Computed values

Crystal, Space group, Method, PBEsol vibrational entropy S_vib at 298 K [J/(mol K)], "Lowest phonon frequency at cell-doubling q-points (PBEsol, negative if imaginary) [cm⁻¹]", "ω_max(Γ) (PBEsol, no NAC) [cm⁻¹]", Mean vibrational frequency calculated with the PBEsol functional [cm⁻¹], Phonon zero-point energy (ZPE) with the PBEsol functional [meV atom⁻¹], Edge ratio ν_high/ν_low of the lowest-frequency vibrational band gap calculated with PBEsol (1 if no gap opens), expt.
Tm2CdGe2, P4/mbm, "PBEsol, harmonic", 200.5, 45, 250, 126, 23.4, 1.21, -
double perovskite Sr2CuWO6, -, "PBEsol, harmonic", 240, 62, 816, 302, 56.2, 1.19, "highest zone-centre phonon = 857 cm⁻¹ (polycrystal, 295 K, Raman)"